DFT results

At the r²SCAN+rVV10 level, monoclinic Sr2MgN2 (space group P21/m, monoclinic) shows a calculated Eg of 0.20 eV.

At the DD-RSH-CAM with spin-orbit coupling level, SrAl2O4 (space group P21) (on the r2SCAN structure) shows a calculated Eg of 8.29 eV. Experiment gives it a band gap of 6.5 eV.